[HSEsol] GaAlB3N5 (R3m), +1.5% biaxial strain in the (0001) plane, other dimensions held: computed smallest direct gap = 5.021 eV, energy relative to the unstrained cell = 7.419 meV/atom, mean in-plane stress, positive in tension = 9.974 GPa
[HSE06] KBe2BO3F2 (#155), biaxial ε_∥ = -2.25%, (10-10) plane: computed smallest direct gap = 8.271 eV; vs experiment: unstrained KBe2BO3F2 (R32): optical gap = 8.43 eV (UV absorption edge)
[HSE06] MgCdTe2 (#115), biaxial ε_∥ = -1.5%, (001) plane: computed smallest direct gap = 2.313 eV
[RS-DDH] LuScCu2O2Se2 (P4mm), -4.5% uniaxial strain along [110]: computed smallest direct gap = 2.141 eV, median energy of the optical transitions = 6.097 eV
[evGW0@r²SCAN] Rb3K2AgSb2 (#166): computed smallest direct gap = 2.110 eV
[r2SCAN] (1 1 0)-oriented In2AsBi surface (#122), 9.2 Å thick film: computed smallest direct gap = 0.751 eV
[DD-RSH-CAM] InAl5P2As4 (P3m1), at 2 GPa: computed smallest direct gap = 1.996 eV
[r²SCAN+D4] Mg2Zn3Te5 (I-4m2), -0.75% uniaxial strain along [110]: computed smallest direct gap = 2.089 eV
[HSE06+D3] C4H9NO2Se (#2), at the lattice parameters of C4H9NO2S: computed smallest direct gap = 5.299 eV
[PBE0] HfS2Br2 (#12): computed smallest direct gap = 3.339 eV
[HSE06] Cd5S3Se2 (#119), under uniaxial strain of -1% in the [001] direction: computed smallest direct gap = 1.764 eV, energy relative to the unstrained cell = 0.233 meV/atom, uniaxial stress, positive in tension = -0.273 GPa
[DD-RSH-CAM] c-BN, biaxial ε_∥ = -1%, (111) plane: computed smallest direct gap = 11.64 eV; vs experiment: BN (hexagonal (layered), P63/mmc): smallest direct gap = 6.42 eV (film, 300 K, photocurrent excitation spectroscopy)
[HSE06] Na3H2At (#139), biaxial ε_∥ = +1%, (001) plane: computed smallest direct gap = 4.427 eV
[HSE06+D3(BJ)] SnTeS4 (#10): computed smallest direct gap = 1.679 eV
[MN12-SX] ZnTa2O6 (#5): computed smallest direct gap = 5.843 eV; vs experiment: ZnTa2O6 (Pbcn): band gap = 4.36 eV
[TASK] W2SnS3Se3 (Cm), -0.8% biaxial strain in the (001) plane: computed smallest direct gap = 0.779 eV
[GAM] Sc2InAl3N6 (#164), biaxial ε_∥ = +0.8%, (0001) plane: computed smallest direct gap = 1.930 eV
[LDA] BiSbSe2Te (#156): computed smallest direct gap = 0.465 eV; vs experiment: BiSbSe2Te (tetradymite solid solution, R-3m): band gap = 0.3 eV (77 K, scanning tunneling spectroscopy)
[HSE06] CsHS3 (#4): computed smallest direct gap = 3.124 eV, shear modulus (Hill average) = 4.12 GPa, Young's modulus (Hill average) = 10.45 GPa, Poisson's ratio (Hill average) = 0.266, longitudinal speed of sound in a polycrystal = 2.244 km/s, transverse speed of sound in a polycrystal = 1.266 km/s
[rev-vdW-DF2] Mg2Al2Se5 (P-3m1): computed smallest direct gap = 1.140 eV
[HSE06] RaSr2Cd6As6 (#162): computed smallest direct gap = 0.779 eV
[DD-RSH-CAM] double perovskite Sr2AlNbO6, under uniaxial strain of +1.2% in the [111] direction: computed smallest direct gap = 5.893 eV
[rSCAN] LiLuTe2 (R-3m): computed smallest direct gap = 2.652 eV
[GW (G0W0 from r²SCAN)] KNaBa2Br6 (#146): computed smallest direct gap = 7.133 eV